Computed values

Within DFT-r2SCAN, TiWB3 (Cmcm) is found to have a volume per atom of 9.2 Å3/atom. Within DFT-PBEsol, CuBSeS (P-4) (2 + 2 superlattice) is found to have a volume per atom of 15.1 Å3/atom. Within r2SCAN+rVV10, Cs1 H3 Sr1 (Pm-3m, cubic) is found to have a volume per atom of 22.5 Å3/atom. In2 Mg1 O5 Sr1 (P21, monoclinic) was studied in DFT-r2SCAN, where its volume per atom equals 12.7 Å3/atom. Within DFT-r2SCAN, Cr3 W2 (C2/m, monoclinic) is found to have a volume per atom of 13.3 Å3/atom. Cd1 O3 Ti1 (Pmc21, orthorhombic) was studied in DFT-r2SCAN, where its volume per atom equals 11.1 Å3/atom. When Cd1 O3 Ti1 (Pna21) is measured, the volume is 11.03 Å³/atom (diffraction). Cr3 Ga1 N2 (Cmcm, orthorhombic) was studied in DFT-r2SCAN, where its volume per atom equals 10.8 Å3/atom. Within DFT-r2SCAN, AuCd-type MoIr is found to have a volume per atom of 14.7 Å3/atom. Experimentally, MoIr (Pmma) has a volume of 14.64 Å³/atom (diffraction). The random-alloy phase of PbxGe1−xTe (x = 0.371) (Fm-3m, cubic) was studied in r2SCAN+rVV10 (remark: The cell didn't keep the structure that is given, since the atoms of one kind of site moved 0.16 Å together, so its values are those of a distorted form), where its volume per atom equals 30.2 Å3/atom. Within r2SCAN+rVV10, N8 Sc5 Zr3 (R-3m, rhombohedral) is found to have a volume per atom of 11.6 Å3/atom. Within DFT (LDA), Ge5 N8 Si1 (Cc, monoclinic) is found to have a volume per atom of 11.7 Å3/atom. Within DFT-PBEsol, Co8 Mg1 Ru3 (P-3m1, trigonal) is found to have a volume per atom of 11.7 Å3/atom. SrMg6Al2 (P4/mmm) was studied in DFT-r2SCAN, where its volume per atom equals 24.4 Å3/atom. Within DFT-r2SCAN, Ag1 Ga2 Mg1 (C2/c, monoclinic) is found to have a volume per atom of 18.8 Å3/atom. In3 O12 Sb5 (I-43m, cubic) was studied in DFT-r2SCAN, where its volume per atom equals 14.8 Å3/atom. Pb1 Tb2 Te1 (I41/amd, tetragonal) was studied in r2SCAN+rVV10, where its volume per atom equals 29.9 Å3/atom. Within DFT-r2SCAN, Hf2 N6 Ti3 Zr1 (P-3m1, trigonal) is found to have a volume per atom of 10.7 Å3/atom. Within PBE+D3, Bi2 Cd1 S4 (C2/m, monoclinic) is found to have a volume per atom of 23.9 Å3/atom. MgHfPtPd (F-43m) was studied in SevenNet-l3i5 (machine-learned potential), where its volume per atom equals 17.2 Å3/atom. Mn3Ni (P4/nmm) was studied in DFT-r2SCAN, where its volume per atom equals 13.5 Å3/atom. Te6 Ti2 Zr1 (P-31m, trigonal) was studied in HSE06+D3(BJ), where its volume per atom equals 25.7 Å3/atom. Within DFT-r2SCAN, Pt1 Si1 Y2 (Amm2, orthorhombic) is found to have a volume per atom of 22.3 Å3/atom. Within PBE+D3, L21 Ru2VGe is found to have a volume per atom of 13.2 Å3/atom. Within DFT-r2SCAN, Ni4 Rh5 (I4/mmm, tetragonal) is found to have a volume per atom of 12.6 Å3/atom.